First-principles data

Task: estimate the r2SCAN result for Sr3Ta2O8 [Pm, #6].
Answer: mean atomic volume 15.3 Å³ per atom

Task: estimate the LDA result for rock-salt NbC (-0.75% uniaxial strain along [001]).
Answer: mean atomic volume 10.8 Å³ per atom
As measured, unstrained NbC (Fm-3m) has a volume of 11.16 Å³/atom (diffraction).

Q: What does PET-OMAD-S (machine-learned potential) give for rhombohedral perovskite LaAlO3 (at 6 GPa)?
A: The mean atomic volume is 10.6 Å³ per atom.
Measurements on LaAlO3 (R-3c) at ambient pressure find a volume of 10.85 Å³/atom (diffraction).

Task: estimate the r2SCAN result for AgAlTe2 [P-4m2, #115].
Answer: mean atomic volume 30.7 Å³ per atom
As measured, AgAlTe2 (I-42d) has a volume of 29.31 Å³/atom (diffraction).